Compound & Symmetry & System & Theory & Calculated smallest direct gap [eV] & observed \\
\hline
orthorhombic YGa2N3 & Immm & - & HSE06 & 2.159 & - \\
anatase (TiO2) & - & - & LDA & 2.476 & smallest direct gap 3.98 eV (anatase, experiment quoted from earlier work) \\
rhombohedral CdCl2 & R-3m & under 3 GPa & r2SCAN+D4 & 4.279 & CdCl2 (R-3m) at ambient pressure: band gap 6.4 eV (single crystal, near-normal-incidence reflectance) \\
trigonal ScGaN2 & P3m1 & - & PBE0 & 4.227 & - \\
orthorhombic Pb2ZrTiO6 & Amm2 & +2% [100] uniaxial strain, lateral dimensions fixed & PBE0 & 3.989 & - \\
tetragonal K2HgTiTe4 & I-42m & -4.5% biaxial strain parallel to (001), zero out-of-plane strain & mBJ & 1.447 & - \\
B1 KF & - & - & GW (G₀W₀@PBE) & 9.789 & band gap 10.7 eV (rocksalt) \\
SnSiGe2 & R3m & (11-20) surface, 6.2 Å film, hydrogen-capped & PBE & 1.446 & - \\
trigonal GeBi2Sb2Te7 & P3m1 & (0001) in-plane biaxial strain of -1.5% & rev-vdW-DF2 & 0.317 & - \\
orthorhombic Ba2CaTi3O9 & Cmmm & shear strain of +3.6% between the [001] and [100] directions & HSE06+D3(BJ)-ATM & 3.283 & - \\
tetragonal BAl2P2As & I-4m2 & - & PBE+D3 & 0.841 & - \\
trigonal Zn2STe & P3m1 & (0001) in-plane biaxial strain of +2% & HSE06@PBE & 1.090 & - \\
LiScS2 & R-3m & +2.25% uniaxial strain along [1-100], other dimensions held & PBEsol & 2.267 & - \\
trigonal ScInN2 & P3m1 & (0001) in-plane biaxial strain of +2.4% & r2SCAN & 1.689 & - \\
trigonal InAlP2 & P3m1 & -4.5% biaxial strain parallel to (0001), zero out-of-plane strain & GW (G₀W₀@PBE) & 2.515 & Al0.5In0.5P (alloy, F-43m): smallest direct gap 2.69 eV (film, 5 K) \\
marcasite FeS2 & - & - & LDA & 1.202 & - \\